| compound | cell volume V [Å³], measured |
|---|---|
| TbB6 (CaB6 type, Pm-3m, 7 atoms per cell) | 69 |
| AlAsH4O6 (Pbca, 96 atoms per cell, 298 K, diffraction) | 877 |
| KAg2PS4 (I-42m, 16 atoms per cell, diffraction) | 361 |
| GaS (hexagonal, P63/mmc, 8 atoms per cell) | 173 |
| Ce(SiPd)2 (I4/mmm, 10 atoms per cell, 4.2 K, neutron powder diffraction) | 176 |
| Mn2O3 (cubic bixbyite, Ia-3, 80 atoms per cell, 314 K) | 834 |
| Ba2SrIrO6 (R-3m, hexagonal axes, 30 atoms per cell, 298 K, diffraction) | 469 |
| H2C2N (Pna21, 40 atoms per cell, 280 K, diffraction) | 424 |
| C5H6O3N4 (P21/c, 72 atoms per cell, 120 K, diffraction) | 639 |
| Li3N (Li3N type, hP4, P6/mmm, Z = 1) | 45 |
| CaH4C4O6 (C2/c, 120 atoms per cell, 298 K, diffraction) | 1130 |
| RbCN5H (P21/c, Z = 8, 100 K, diffraction) | 834 |
| LaPb3 (ordered Cu3Au type, Pm-3m, 4 atoms per cell) | 118 |
| CaFe5O7 (Cmcm, 52 atoms per cell, diffraction) | 551 |
| Ba2CaMoO6 (cubic rock-salt-ordered double perovskite, Fm-3m, 40 atoms per cell, 300 K, synchrotron X-ray and TOF neutron powder diffraction) | 588 |
| SmAl20V2 (Fd-3m, Z = 8, 298 K, diffraction) | 3080 |
| WSi2 (MoSi2 type, I4/mmm, 6 atoms per cell) | 81 |
| K3Sb (Fm-3m, Z = 4, diffraction) | 613 |
| RbCr4BiO14 (P21/c, 80 atoms per cell, diffraction) | 1250 |
| Ge (Fd-3m, 8 atoms per cell, single crystal, 300 K) | 180 |
| NdYbSe3 (Cmcm, Z = 4) | 515 |
| GaH15N5Cl3 (Pnma, Z = 4, 295 K, diffraction) | 955 |
| Co2HfSn (Fm-3m, Z = 4) | 240 |
| NaPH6NO4F (Pc, 28 atoms per cell, 299 K, diffraction) | 270 |
| Co2MnGe (Cu2MnAl type, Fm-3m, 16 atoms per cell) | 190 |
| TiO2 (rutile, P42/mnm, Z = 2, 298 K) | 62 |
| NbP2S8 (Cmce, Z = 8, diffraction) | 2250 |
| KSb(PO4)2 (R-3, hexagonal axes, Z = 3) | 499 |
| AgAlTe2 (chalcopyrite, I-42d, Z = 4, 298 K) | 472 |
| ErSi2Os2 (I4/mmm, Z = 2, diffraction) | 163 |
| V2CdP2O9 (Pnma, Z = 4, diffraction) | 655 |
| CaMg2Sb2 (Al2CaSi2 type, P-3m1, Z = 1, X-ray diffraction) | 143 |